First-principles data

Within r2SCAN+rVV10, MoSi2(101)/W2C(101) is found to have a work of separation of 3.84 J/m², a shortest distance across of 1.97 Å and a contact potential of 0.56 eV.
Ti2NiRuSb2 (space group I-42d) was studied in r2SCAN, where its electron mass (in the ab plane) equals 0.93 m_e and its electron mass (along c) equals 1.8 m_e.
Within r2SCAN+rVV10, tetragonal Mg2CdO3 (space group I4/mmm) is found to have a computed least direct gap of 3.30 eV.
Within r2SCAN, monoclinic K4In2Si8O21 (space group P2_1/c) is found to have a gap slope with pressure of 52.7 meV/GPa, a computed gap slope with log volume of -2.56 eV, a computed least direct gap slope with log volume of -3.57 eV and a hydrostatic bulk modulus of 48.7 GPa.
Within r2SCAN, rhombohedral Zr5C3As2 (space group R-3m) is found to have a states at the Fermi level of 0.39 per eV per atom.
cubic Mg3Al2 (space group P4_132) was studied in r2SCAN, where its bulk modulus equals 56 GPa.
trigonal Ba3Sc2WO9 (space group P-3m1) was studied in PBEsol, where its hole mass (harmonic mean over directions) equals 1.162 m_e, its shear modulus (Hill average) equals 88.46 GPa, its Young's modulus (Hill average) equals 220.2 GPa, its elastic constant C11 equals 261.7 GPa and its elastic constant C12 equals 84.98 GPa.
Y4CuTe3 (space group Cmmm) was studied in r2SCAN+rVV10, where its electrons per atom (filled shells, Te 5p) equals 4.5 and its band centre from the Fermi level (filled shells, Te 5p) equals -4.04 eV.
orthorhombic CaLaO(BO3) (space group Pnma) (at T = 300 K) was studied in r2SCAN, where its isochoric heat capacity equals 2.07 MJ/(m³ K) and its heat capacity weighted anharmonic linewidth percent of frequency equals 4.6.
Within r2SCAN, K6HfF12 (space group R-3) is found to have a volume of 19.2 Å³/atom.
Experimentally, K2AlF5 (P4/mmm) has a volume of 16.45 Å³/atom (diffraction). tetragonal potassium pentafluoroaluminate (space group P4/mmm) was studied in r2SCAN, where its volume equals 16.1 Å³/atom.
Within r2SCAN, tetragonal Rb2CuF6 (space group I4/mmm) is found to have an energy above hull of 0.0 meV/atom, a cohesive energy of 3.40 eV/atom and a density of 3.86 g/cm³.
Within r2SCAN+rVV10 with HSE06 band edges, the cadmium vacancy (V_Cd) in tetragonal AgCuCdSiTe4 (space group I-4) (remark: further charges may be stable) is found to have a transition level above valence band (0/-1) of 0.04 eV, a transition level below conduction band (0/-1) of 1.13 eV, a transition level above valence band (-1/-2) of 0.15 eV and a transition level below conduction band (-1/-2) of 1.01 eV.
tetragonal Zn3InO4 (space group I-42m) (spin-orbit: if heavy) was studied in anisotropic Eliashberg theory in r2SCAN, where its superconducting temperature by anisotropic Eliashberg theory in r2SCAN, with any correction for spin-orbit coupling equals 1.3 K.
Within r2SCAN+rVV10, triclinic C32H30O8S2 (space group P-1) is found to have an electron mass (along a) of 1.4 m_e and an electron mass (at 4° from b) of 41 m_e.
Within r2SCAN, monoclinic Sr2Ir2Si2B (space group C2/m) is found to have an elastic constant (C11) of 171 GPa, an elastic constant (C12) of 46.5 GPa, an elastic constant (C13) of 15.5 GPa, an elastic constant (C22) of 183 GPa, an elastic constant (C23) of 49.5 GPa and an elastic constant (C33) of 99.6 GPa.
cubic Ba3BiO (space group Pm-3m) ((111) plane strained biaxially by +2%, remaining dimensions unchanged) was studied in HSE06, where its computed band gap equals 0.00 eV.
Experimentally, BaF2 (Fm-3m) has a volume of 19.86 Å³/atom (diffraction). Within BLYP, cubic barium fluoride (space group Fm-3m) is found to have a volume of 21.0 Å³/atom.
Lithium on the zinc site (Li_Zn) in kesterite Ag2ZnSnTe4 was studied in r2SCAN+rVV10 with HSE06 band edges, where its transition level above valence band (0/-1) equals 0.04 eV and its transition level below conduction band (0/-1) equals 0.84 eV.
Li on Mg's site in MgSnO3 (space group R3c) (in the growth that favours it most) was studied in r2SCAN with HSE06 band edges (remark: further charges may be stable), where its formation energy with Fermi level at valence band top (charge +1) equals 2.73 eV, its formation energy with Fermi level at valence band top (charge 0) equals 1.91 eV and its formation energy with Fermi level at valence band top (charge -1) equals 3.33 eV.
monoclinic Na2ZnGeO4 (space group Pc) was studied in r2SCAN, where its electron mass (along b) equals 0.37 m_e, its electron mass (along a) equals 0.39 m_e and its electron mass (normal to the ab plane) equals 0.40 m_e.
Li2CaNpTe4 (space group P2/m) was studied in r2SCAN+rVV10, where its electron mass (along [10−1]) equals 1.4 m_e, its electron mass (at 2° from [101]) equals 3.7 m_e and its electron mass (along b) equals 19 m_e.
A (110) slab of tetragonal Rb2In3 (space group I4/mmm) (top layer Rb, then In) was studied in r2SCAN, where its work function equals 2.21 eV.
Within r2SCAN, tetragonal Ti3TaIr2 (space group P4/mmm) is found to have a states at the Fermi level of 0.66 per eV per atom.